{"formula": "PuGa2", "sg": "P6/mmm", "xc": "DFT-r2SCAN", "formation energy relative to the convex hull [meV/atom]": 6, "cohesion energy [eV/atom]": 3.51, "total DOS at the Fermi energy [per eV per atom]": 0.74, "bare Sommerfeld coefficient [mJ/(mol K²)]": 5.25, "ρ [g cm⁻³]": 9.67, "heat of formation with spin-orbit effects included [eV/atom]": -0.518, "experiment": "density = 9.77 g/cm³ (AlB2 type, X-ray), formation enthalpy = -189.9 kJ/mol (solution calorimetry)"}
{"formula": "monoclinic La8Ir2Pt3", "sg": "C2/m, monoclinic", "xc": "DFT-r2SCAN", "formation energy relative to the convex hull [meV/atom]": 29, "cohesion energy [eV/atom]": 5.72, "total DOS at the Fermi energy [per eV per atom]": 0.78, "bare Sommerfeld coefficient [mJ/(mol K²)]": 23.9, "ρ [g cm⁻³]": 8.13, "heat of formation with spin-orbit effects included [eV/atom]": -0.861}
{"formula": "tetragonal La3Pd4Pt2Si6", "sg": "P4mm, tetragonal", "xc": "DFT-r2SCAN", "formation energy relative to the convex hull [meV/atom]": 9, "cohesion energy [eV/atom]": 5.55, "total DOS at the Fermi energy [per eV per atom]": 0.49, "bare Sommerfeld coefficient [mJ/(mol K²)]": 17.4, "ρ [g cm⁻³]": 8.46, "heat of formation with spin-orbit effects included [eV/atom]": -1.046}
{"formula": "monoclinic BaMn2Ru4O11", "sg": "C2/c, monoclinic", "xc": "r2SCAN+U", "formation energy relative to the convex hull [meV/atom]": 4, "total DOS at the Fermi energy [per eV per atom]": 0.29, "bare Sommerfeld coefficient [mJ/(mol K²)]": 12.6, "ρ [g cm⁻³]": 6.64}
{"formula": "Y2IrAu", "sg": "Fm-3m", "xc": "DFT-r2SCAN", "formation energy relative to the convex hull [meV/atom]": 31, "cohesion energy [eV/atom]": 5.58, "total DOS at the Fermi energy [per eV per atom]": 0.51, "bare Sommerfeld coefficient [mJ/(mol K²)]": 4.76, "ρ [g cm⁻³]": 11, "heat of formation with spin-orbit effects included [eV/atom]": -0.880}
{"formula": "orthorhombic LiNpHfS4", "sg": "Imma, orthorhombic", "xc": "DFT-r2SCAN", "formation energy relative to the convex hull [meV/atom]": 35, "cohesion energy [eV/atom]": 5.32, "total DOS at the Fermi energy [per eV per atom]": 0.04, "bare Sommerfeld coefficient [mJ/(mol K²)]": 0.63, "ρ [g cm⁻³]": 5.45, "heat of formation with spin-orbit effects included [eV/atom]": -1.849}
{"formula": "monoclinic YMn9Fe3", "sg": "C2/m, monoclinic", "xc": "DFT-r2SCAN", "formation energy relative to the convex hull [meV/atom]": 74, "cohesion energy [eV/atom]": 3.59, "total DOS at the Fermi energy [per eV per atom]": 0.63, "bare Sommerfeld coefficient [mJ/(mol K²)]": 19.5, "ρ [g cm⁻³]": 6.59}
{"formula": "monoclinic La4FeAu", "sg": "C2/c, monoclinic", "xc": "DFT-r2SCAN", "formation energy relative to the convex hull [meV/atom]": 101, "cohesion energy [eV/atom]": 4.18, "total DOS at the Fermi energy [per eV per atom]": 0.89, "bare Sommerfeld coefficient [mJ/(mol K²)]": 12.54, "ρ [g cm⁻³]": 7.49, "heat of formation with spin-orbit effects included [eV/atom]": -0.224}